Calculated properties

Q: What does r²SCAN give for Al5O8 (P63mc)?
A: The vibrational contribution to the free energy at 50 K is 87 meV per atom, the vibrational contribution to the free energy at 100 K is 86 meV per atom, the vibrational contribution to the free energy at 200 K is 82 meV per atom, the vibrational contribution to the free energy at 298 K is 73 meV per atom, the vibrational contribution to the free energy at 600 K is 13 meV per atom and the vibrational contribution to the free energy at 1000 K is -121 meV per atom.

Q: What does r²SCAN give for erbium gold antimonide (Er$_{3}$Au$_{3}$Sb$_{4}$) (I$\bar{4}$3d, no. 220) (at T = 300 K)?
A: The median heat-carrier speed is 1.8 km s⁻¹.

Q: What does r2SCAN+rVV10 give for a silver gallium selenide (110) [I$\bar{4}$2d]/barium titanate (110) [P4mm] stack?
A: The separation work is 0.934 J m⁻², the shortest interatomic distance across the interface is 1.89 Å and the interfacial dipole energy is 1.78 eV.

Task: estimate the r²SCAN result for rhodium telluride (Rh$_{3}$Te$_{4}$) (C2/m, no. 12).
Answer: resistivity–mean free path product along the worst axis 28.7 ×10⁻¹⁶ Ω m²

Task: estimate the r2SCAN+rVV10 result for TlCaBrCl2 (Cmcm).
Answer: volume 28.8 Å³/atom

Q: What does r2SCAN+U give for magnesium zinc chromium oxide (Mg$_{30}$ZnCrO$_{32}$) (P4/mmm, no. 123)?
A: The 3d orbital population per Zn atom (occupied states) is 9.9, the zinc 3d band centre (filled states only, valence band top at zero) is -7.44 eV, the 3d orbital population per Cr atom (occupied states) is 4.5, the chromium 3d band centre (filled states only, valence band top at zero) is -2.72 eV, the 2p orbital population per O atom (occupied states) is 5.5 and the oxygen 2p band centre (filled states only, valence band top at zero) is -5.61 eV.

Q: What does r2SCAN+rVV10 give for C$_{15}$H$_{14}$ClN$_{3}$O$_{5}$ (P$\bar{1}$, no. 2)?
A: The energy above hull (E$_{hull}$) is 360 meV per atom, the cohesion energy is 4.89 eV per atom and the crystallographic density D$_{x}$ is 1.63 g/cc.

Task: estimate the LDA result for SiGe$_{5}$N$_{8}$ (Pm, no. 6) (remark: doubtful).
Answer: reciprocal of the direction-averaged inverse hole effective mass 6.095 mₑ

Q: What does r²SCAN give for hafnium nickel arsenide (Hf$_{2}$Ni$_{3}$As$_{3}$) (Pnma, no. 62)?
A: The DOS(E$_{F}$) is 0.47 per eV per atom.

Q: What does r²SCAN give for Y3Pd (Cmcm)?
A: The Pd-site V$_{zz}$ is 11.9 ×10²¹ V/m², the asymmetry parameter η of the Pd EFG tensor is 0.41, the magnitude of C$_{Q}$(Pd) is 191 MHz and the highest nuclear quadrupole resonance frequency of palladium is 55.5 MHz.

Task: estimate the r²SCAN result for Ca$_{2}$YPt$_{3}$ intermetallic (Cmmm, no. 65).
Answer: unscreened Drude plasma energy 5.43 eV, smallest principal Drude plasma energy ħω_p 5.29 eV, energy of the lowest-lying plasmon 10.77 eV, plasmonic quality factor −ε$_{1}$/ε$_{2}$ at 633 nm 1.0, total solar absorptance of an opaque surface 35 % and daylight transmittance of a 10 nm film 37 %

Task: estimate the GAM result for HgIn$_{4}$Sb$_{4}$Se (R3m, no. 160).
Answer: computed E$_{g}$ 0.00 eV

Task: estimate the GGA-PBEsol result for the (10$\bar{1}$0) face of TaWCo$_{4}$ intermetallic (P$\bar{3}$m1, no. 164) (4.0 Å thick).
Answer: γ$_{surf}$ 3.25 J m⁻²

Q: What does r2SCAN with HSE06 band edges give for the point defect Se$_{Zn}$ in zinc beryllium selenide (Zn$_{3}$BeSe$_{4}$) (P$\bar{4}$3m, no. 215) (remark: further charges may be stable)?
A: The zero-phonon line for hole capture in charge state -2 is 1.85 eV, the relaxation energy for hole capture in charge state -2 is 0.64 eV, the average phonon energy for hole capture in charge state -2 is 18 meV, the lower bound on the HR factor for hole capture at charge -2 is 35.6, the classical hole capture barrier (q = -2) is 0.58 eV and the emission peak energy for radiative hole capture in charge state -2 is 1.21 eV.

Task: estimate the r²SCAN result for BaAg2S2 (P-3m1).
Answer: m*$_{DOS}$ (electrons) 0.22 mₑ, conduction band effective density of states N$_{c}$ at 300 K 2.5e+18 cm⁻³, energy difference between the first and second conduction bands 1.63 eV, effective hole mass 0.86 mₑ, m$_{dh}$* 1.6 mₑ and VB effective density of states at 300 K 5.1e+19 cm⁻³

Task: estimate the HSE06 result for C5H6N2S (C2/c).
Answer: computed min. direct gap 3.55 eV and computed electronic band gap E$_{g}$ with SOC included 3.54 eV

Q: What does r²SCAN give for NbV$_{2}$Sn intermetallic (Ama2, no. 40)?
A: The computed E$_{g}$ is 0.00 eV.

Task: estimate the GGA-PBEsol result for YScGa$_{2}$ intermetallic (Amm2, no. 38).
Answer: lowest optical phonon frequency at Γ (imaginary shown as negative) 102.8 cm⁻¹

Task: estimate the r2SCAN with HSE06 band edges result for the point defect O$_{i}$ in calcite-type ScBO$_{3}$ (in the growth regime where the defect forms most readily).
Answer: defect formation energy of the +1 charge state for E$_{F}$ at the valence band edge 2.52 eV, defect formation energy of the 0 charge state for E$_{F}$ at the valence band edge 3.63 eV, defect formation energy of the -1 charge state for E$_{F}$ at the valence band edge 6.36 eV and defect formation energy of the -2 charge state for E$_{F}$ at the valence band edge 8.71 eV

Q: What does HSE06 give for Sr8Cu8O17 (C2/m)?
A: The computed single-spin-channel band gap is 1.72 eV.

Q: What does r²SCAN give for thallium actinium oxide (TlAcO$_{3}$) (P2$_{1}$/m, no. 11)?
A: The bandgap pressure coefficient α$_{P}$ is 17.6 meV/GPa, the computed slope of E$_{g}$ versus the natural logarithm of volume is -1.53 eV, the computed dE_g^dir/d ln V is -1.63 eV and the inverse volume compressibility is 87.0 GPa.

Task: estimate the r²SCAN result for uranium gold silicide (UAuSi) (P$\bar{6}$m2, no. 187).
Answer: free-carrier plasma frequency 2.33 eV, rms electron group velocity at E$_{F}$ 2.48 ×10⁵ m/s, figure of merit ρ$_{0λ}$ 23.4 ×10⁻¹⁶ Ω m², minimum unscreened plasma frequency 1.81 eV, maximum plasma frequency 3.12 eV and ρλ along the most favorable axis 13.8 ×10⁻¹⁶ Ω m²

Q: What does r2SCAN+rVV10 give for La2RhTe (P21/m)?
A: The imaginary part of the dielectric constant due to interband transitions at 0.5 eV is 14, the imaginary part of the dielectric constant due to interband transitions at 0.75 eV is 12, the imaginary part of the dielectric constant due to interband transitions at 1 eV is 6.3, the imaginary part of the dielectric constant due to interband transitions at 1.25 eV is 7.1, the imaginary part of the dielectric constant due to interband transitions at 1.5 eV is 8.8 and the imaginary part of the dielectric constant due to interband transitions at 2 eV is 11.

Task: estimate the r2SCAN+rVV10 result for Sb$_{8}$Te$_{3}$ (R$\bar{3}$m, no. 166).
Answer: volume 31.6 Å³/atom

Task: estimate the r²SCAN result for Nb$_{12}$NiGa$_{3}$ intermetallic (Pmmm, no. 47).
Answer: magnetization M 0.00 μB per atom

Task: estimate the r2SCAN+rVV10 with HSE06 band edges result for the point defect Al$_{Te}$ in chalcopyrite CuAlTe$_{2}$ (remark: further charges may be stable).
Answer: unpaired-electron count n$_{unp}$ at a net charge of 0 1, unpaired-electron count n$_{unp}$ at a net charge of -1 0.00 and unpaired-electron count n$_{unp}$ at a net charge of -2 1

Q: What does r2SCAN shifted to the HSE06 gap give for Hf$_{15}$SiO$_{32}$ (P1, no. 1)?
A: The RI (long-wavelength limit) is 2.05, the high-frequency relative permittivity is 4.20, the index of refraction at 589 nm is 2.08, the long-wavelength birefringence is 0.060, the Δn at 589 nm is 0.064 and the Abbe number (ν$_{d}$) is 50.

Task: estimate the r2SCAN+U result for SrZnV(PO4)2 (P-1).
Answer: conduction-band effective mass at 12° from the a axis 0.45 mₑ, effective electron mass at 14° to the b* axis 0.53 mₑ and electron effective mass in a direction tilted 17 degrees from the c axis 0.65 mₑ

Task: estimate the r²SCAN result for Fe$_{4}$Rh$_{2}$Pd$_{3}$ intermetallic (P$\bar{3}$m1, no. 164).
Answer: local magnetic moment on Rh 0.98 Bohr magnetons

Q: What does r²SCAN give for NiTe (R3m)?
A: The volume is 19.1 Å³/atom.
Experimentally, NiTe (P63/mmc) has a volume of 18.15 Å³/atom (diffraction).

Q: What does r2SCAN shifted to the HSE06 gap give for silver mercury ruthenium fluoride (Ag$_{2}$HgRuF$_{8}$) (P2/m, no. 10)?
A: The RI (long-wavelength limit) is 1.80, the high-frequency relative permittivity is 3.22, the index of refraction at 589 nm is 1.89, the long-wavelength birefringence is 0.178, the Δn at 589 nm is 0.262 and the direct absorption onset at α = 1 μm⁻¹ is 2.47 eV.

Q: What does r²SCAN give for strontium aluminum titanium oxide (SrAl$_{2}$TiO$_{6}$) (C2/c, no. 15)?
A: The Sr-site V$_{zz}$ is 8.72 ×10²¹ V/m², the asymmetry parameter η of the Sr EFG tensor is 0.37, the magnitude of C$_{Q}$(Sr) is 64.3 MHz, the highest nuclear quadrupole resonance frequency of strontium is 10.6 MHz, the Al-site V$_{zz}$ is 0.61 ×10²¹ V/m² and the asymmetry parameter η of the Al EFG tensor is 0.92.